First-principles data

| Crystal | Space group | System | Method | Remark | Result | experiment |
|---|---|---|---|---|---|---|
| In₂PAs | P4̄m2, no. 115 | uniaxially strained by +4.5% along [001], zero transverse strain | GFN1-xTB (tight binding) | - | minimum optical phonon frequency ω_min at the Γ point (imaginary modes negative) 47.30 cm⁻¹ | - |
| zincblende CdTe | - | +2% equibiaxial strain in (001) | DFT (PBEsol) | - | minimum optical phonon frequency ω_min at the Γ point (imaginary modes negative) 136.1 cm⁻¹ | - |
| KCo2O4H | P-3m1 | - | DFT (r2SCAN) | - | maximum zone-center phonon frequency without the nonanalytic correction 1352 cm⁻¹; frequency ω of the phonon with the highest infrared intensity 1308 cm⁻¹; ratio of strongest-line to total infrared intensity (I_max/I_tot) 67 %; maximum IR mode intensity 6859 km/mol per formula unit; total IR intensity per unit volume 139.04 km/mol per Å³ | - |
| CuBe₂GaTe₄ | I4̄2m, no. 121 | - | hybrid DFT (HSE06) | - | calculated E_gap 1.62 eV | - |
| Hf₄Ti₂C | P3̄m1, no. 164 | - | DFT (r2SCAN) | - | total magnetic moment per atom 0.00 μ_B/atom | - |
| AlPS₄ | I4̄, no. 82 | - | PET-OMat-S (machine-learned potential) | - | bulk modulus B 21 GPa | - |
| double perovskite La₂MgSnO₆ | - | - | hybrid DFT (HSE06) | - | calculated smallest valence-to-conduction band separation at the same k-point 6.02 eV | - |
| Be(OH)F | Cc, no. 9 | - | DFT (r2SCAN) | - | static dielectric constant κ 3.9 | - |
| Ba2Cr3NiAs4 | P-1 | - | DFT (r2SCAN) | - | formation energy per atom -0.72 eV per atom | - |
| Ga2Al2P3As | P3m1 | - | DFT (PBEsol) | - | minimum optical phonon frequency ω_min at the Γ point (imaginary modes negative) 59.33 cm⁻¹; orientation-averaged phonon thermal conductivity at room temperature 45.20 W/m·K; κph(300 K) perpendicular to the c axis 50.68 W/m·K; c-axis lattice thermal conductivity at room temperature 34.24 W/m·K; mean κ_lat of the monoisotopic crystal at room temperature 46.32 W/m·K | - |
| HfNb₂CN₂ | P3̄m1, no. 164 | - | DFT (PBEsol) | - | minimum optical phonon frequency ω_min at the Γ point (imaginary modes negative) 113.0 cm⁻¹; phonon contribution to the basal-plane electrical resistivity at room temperature 42.01 micro-ohm cm; phonon contribution to the c-axis resistivity at room temperature 42.14 micro-ohm cm; λ 1.634; electronic mean free path at room temperature 1.961 nm | - |
| SnS (dopant: Na, doping density: 10^19.9/cm³, growth: 700 °C at anion share 1) | - | - | VASP (PBEsol with hybrid band edges) | - | log10 of the hole concentration in cm⁻³ 20.03; acceptor ionization energy 0.00140 eV; thermodynamic supersaturation -0.290 eV | - |
| Si: the Si(001) surface with 1 C, 2 Cl and 1 Si added, structure 72e4f4 | - | - | DFT (r2SCAN) | - | total energy change from the initial state -2.00 eV | - |
| In₂GaPSb₂ | I4̄m2, no. 119 | - | DFT (PBEsol) | without LO-TO splitting | highest optical phonon frequency at Γ 285 cm⁻¹ | - |
| rock-salt CaSe | Fm-3m | at 4 GPa | DFT (PBEsol) | without LO-TO splitting | highest optical phonon frequency at Γ 209 cm⁻¹ | CaSe (Fm-3m) at ambient pressure: highest zone-centre phonon 168 cm⁻¹ (single crystal, infrared reflection) |
| W3O6(BO3)2 | P1 | - | DFT (PBEsol) | - | total magnetic moment per atom 0.00 μ_B/atom | - |
| RbIO₃ | R3m, no. 160 | - | r2SCAN+rVV10 | - | calculated smallest valence-to-conduction band separation at the same k-point 3.05 eV | band gap 4.0 eV (powder) |
| NbCo₂Al | P4/mmm, no. 123 | - | DFT-LDA | - | atomic volume 12.1 Å³/atom | - |
| hexagonal close-packed Zr | - | - | DFT (PBEsol) | without LO-TO splitting | highest optical phonon frequency at Γ 159 cm⁻¹ | - |
| H2NiO2 | P-3m1 | - | DFT-LDA | doubtful: the moment doesn't fit the electron count, so bands are partly filled on this k-mesh | maximum site-projected spin moment 1.530 μB | ordered moment 2 μB (beta, brucite type, powder, for Ni, neutron diffraction) |
| CaBe₂Sb₂ | P3̄m1, no. 164 | - | r2SCAN+rVV10 | - | ρ_calc 4.57 g/cm^3; formation energy with respect to competing phases 43 meV per atom; cohesive energy 3.51 eV per atom | - |
| TlHgAuTe₂ | Pnma, no. 62 | - | hybrid DFT (HSE06) | - | calculated E_gap 0.89 eV | - |
| HfTaIr₄B₄ | P1, no. 1 | - | DFT (r2SCAN) | - | formation energy per atom -0.64 eV per atom | - |
| YPd₂Si₂ | I4/mmm, no. 139 | - | DFT (PBEsol) | - | room-temperature resistivity 14.9 micro-ohm cm | - |